When CsCu5S3 (Pmma, 18 atoms per cell, diffraction) is measured, the unit cell volume is 341.1 Å³.
When LiV2O4 (normal cubic spinel, Fd-3m, Z = 8, single crystal, 193 K, single-crystal X-ray diffraction) is measured, the unit cell volume is 559.2 Å³.